DFT results

B11 AgZr, P = 3 GPa by MEAM (force field) => volume 19.4 Å³ per atom; vs experiment: AgZr (P4/nmm) at ambient pressure: volume 19.85 Å³/atom (diffraction)
Ga₂I₃ (P2₁/c) by HSE06+D3 => volume 36.1 Å³ per atom; vs experiment: volume 37.40 Å³/atom (diffraction)
In₂N₄Sc₂Ti₃ (R3̄m) by r²SCAN => volume 13.1 Å³ per atom
AlInP₂ (P4̄m2), biaxial ε∥ = +2.4%, (100) plane by PBE+D3(BJ) => volume 23.7 Å³ per atom
MgAl2 (P-3m1) by GGA-PBEsol => volume 18.2 Å³ per atom
B33 TiNi (Cmcm) by r²SCAN => volume 13.5 Å³ per atom; vs experiment: TiNi (P21/m): volume 13.68 Å³/atom (diffraction)
CeCrO₆Os (P312) by r2SCANh => volume 12.2 Å³ per atom
CuLi₂Sb (F4̄3m) by r²SCAN => volume 15.6 Å³ per atom
ZrTiO₄ (zirconium titanate) (Pca2₁) by DFT-LDA => volume 10.3 Å³ per atom
As₂Ba₂O₉V (P2₁) by r2SCAN+U => volume 15.1 Å³ per atom
Li₂O₂Pd (Immm), ε_[010] = -2.25%, uniaxial by MACE-MPA-0 (machine-learned potential) => volume 10.7 Å³ per atom; vs experiment: unstrained Li2O2Pd (Immm): volume 10.41 Å³/atom (diffraction)
CdNa₂Se₂ (I4̄2d) by r2SCAN+rVV10 => volume 25.5 Å³ per atom
LiTa2C3 (C2/m) by r²SCAN => volume 11.1 Å³ per atom
Mg2PdSb (Fm-3m) by r²SCAN => volume 19.4 Å³ per atom
NbPtAu (Imm2) by GGA-PBEsol => volume 16.1 Å³ per atom
CsCl-type LuHg (Pm-3m) by optB88-vdW => volume 23.1 Å³ per atom; vs experiment: volume 23.46 Å³/atom (diffraction)